[r2SCANh] LiAlTiO4 in P212121, No. 19: computed energy band gap = 4.89 eV
[r2SCAN+U] LaZnNiFeO6 in Cm, No. 8: Fermi-level density of states = 0.041 per eV per atom
[r2SCAN+U] MgV3O(PO4)3 in P21/m, No. 11: average QTAIM charge of Mg = 1.81 e, average QTAIM charge of V = 2.02 e, average QTAIM charge of P = 3.89 e, average QTAIM charge of O = -1.50 e
[r2SCAN+U] Ba4Pu3MoO12 in P-1, No. 2: mean Bader atomic volume of barium = 23.7 Å3, mean Bader atomic volume of plutonium = 15.5 Å3, mean Bader atomic volume of molybdenum = 10.9 Å3, mean Bader atomic volume of oxygen = 14.3 Å3
[r²SCAN] Ca2AgO3 in C2/m, No. 12 (remark: has imaginary modes): most negative phonon frequency = -130 cm⁻¹
[HSE06+D3] Sn25Sb2S51 in P3: computed energy band gap = 0.91 eV
[PBEsol] Nb4Ru5Zn (110) surface in P4/mmm, No. 123, 6.7 Å thick: work function = 4.65 eV
[r²SCAN] La2PdGe2 in C2/m, No. 12: number of electrons in occupied 4s states per Ge atom = 1.4, centre of gravity of the occupied Ge 4s states with respect to the Fermi energy = -8.49 eV, number of electrons in occupied 4p states per Ge atom = 2.9, centre of gravity of the occupied Ge 4p states with respect to the Fermi energy = -2.31 eV
[r2SCAN+U] Ag2NiScF7 in Imm2: electron band mass = 0.61 mₑ
[HSE06] orthorhombic yttrium fluoride, Si_i diffusion, +4 charge state (remark: 1 of the search's elastic bands or relaxations gave no result, which could hide a lower path): migration barrier along [0 1 0] = 2.35 eV
[r2SCAN+U] delafossite LaCuO2 in R-3m, No. 166: average volume per atom = 18.1 Å^3/atom [experimental value: volume = 18.10 Å³/atom (diffraction)]
[HSE06] Ti3Pt2NiSi3 in Imm2, No. 44, V_Pt⁰ defect, 36 atoms per supercell, pure elements as reference (remark: doubtful: it includes the strain energy of another functional's geometry): defect formation enthalpy ΔHf = 3.87 eV